DFT results

Calculations on monoclinic InTaO4 ((010)-plane biaxial strain: -2%) with r2SCAN yield a mean atomic volume of 11.9 Å³ per atom. Measurements on unstrained InTaO4 (P2/c) find a volume of 11.98 Å³/atom (diffraction). With HSE06, we obtain for GeTiO3 (Pm-3m) a ΔEf of -2.04 eV per atom. Calculations on a-(SiO2)0.693(Y2O3)0.196(Al2O3)0.111 with r2SCAN+rVV10 (remark: a learned potential made the glass) yield a mass density (ρ) of 3.37 g/cm³. Calculations on Tl2NpI4Br2 (#12) with r2SCAN+rVV10 yield an effective mass of electrons at an angle of 21° to the normal of the ab plane of 8.9 mₑ, a me* along b of 19 mₑ and a me* along [10−1] of 36 mₑ. Calculations on LaMg4Pd2 (#65) with r2SCAN yield a Fermi-level density of states of 0.50 per eV per atom. Calculations on Cu2Sb-type MnAlGe (#129) ((110)-plane biaxial strain: -1%) with r2SCAN+rVV10 yield a net magnetic moment μ of 0.77 Bohr magnetons per atom. In the lab, unstrained MnAlGe (Cu2Sb type, P4/nmm) shows a saturation moment per atom of 0.567 μB. With PBEsol, we obtain for FeNi4 (#87) a minority-spin electron-phonon coupling constant λ of 0.68 and a spin-resolved λtr for the minority channel of 0.70. Calculations on ordered Cs0.5Rb1.5ZnPb (#6) with r2SCAN yield an energy above the convex hull of 8 meV atom⁻¹, a crystal binding energy relative to isolated atoms of 1.65 eV per atom, a calculated density of 4.64 g/cm³ and a spin-orbit-corrected formation energy per atom of -0.219 eV per atom. Calculations on CuSeO4 (#2) with r2SCAN yield a centroid of the Cu-projected phonon DOS of 205 cm^-1, a centroid of the Se-projected phonon DOS of 332 cm^-1 and a centroid of the O-projected phonon DOS of 457 cm^-1. Calculations on CaPdVO5 (P-1) with r2SCAN yield a Vzz(Ca) of 2.18 ×10²¹ V/m², a ηQ(Ca) of 1, a Ca quadrupolar coupling magnitude of 2.15 MHz, a highest-frequency Ca NQR line of 0.412 MHz, a Vzz(V) of -3.03 ×10²¹ V/m² and a ηQ(V) of 0.99. With r2SCAN, we obtain for Ca2LaGa4 (#71) a Ca 3d PDOS at EF (states/eV/Ca atom) of 0.38, a La 5d PDOS at EF (states/eV/La atom) of 0.81, a La 4f PDOS at EF (states/eV/La atom) of 0.055, a Ga 4s PDOS at EF (states/eV/Ga atom) of 0.012 and a Ga 4p PDOS at EF (states/eV/Ga atom) of 0.43. Calculations on Sn4AsSe7 (#8) with r2SCAN+rVV10 yield a layer-to-layer distance in the crystal of 12.07 angstrom and a shortest interlayer contact of 3.11 angstrom.